Calculated properties

compound & space group & case & method & atomic volume [A^3/atom] & measured \\
\hline
Y$_{x}$Gd$_{1-x}$TiO$_{3}$ (x = 0.75) & Pnma, No. 62 & chemically disordered alloy & r2SCAN+U & 11.7 & - \\
TmAu$_{3}$Al$_{7}$ & R$\bar{3}$c, No. 167 & - & DFT-r2SCAN & 17.7 & volume = 17.56 Å³/atom (diffraction) \\